## Sn$_6$GaCa$_7$KTe$_7$O$_{42}$ [P3, trigonal], ion: Mn2+
a hybrid's calculation of manganese's light (HSE06 ΔSCF on r²SCAN+U's structure, scaled to measurement) results
Mn²⁺ emission energy: 2.53 eV

## ZnSrAs$_2$O$_7$ [P2$_1$/c, monoclinic]
a hybrid's calculation of manganese's light (HSE06 ΔSCF on r²SCAN+U's structure, scaled to measurement) results
Mn²⁺ emission energy: 1.568 eV

## SrK$_2$Br$_4$ [Pbam, orthorhombic], ion: Mn2+, site: Sr
a hybrid's calculation of manganese's light (HSE06 ΔSCF on r²SCAN+U's structure, scaled to measurement) results
Mn²⁺ emission energy: 2.1 eV

## Mg$_2$BaO$_3$ [Immm, orthorhombic]
a hybrid's calculation of manganese's light (HSE06 ΔSCF on r²SCAN+U's structure, scaled to measurement) results
Mn²⁺ emission energy: 1.605 eV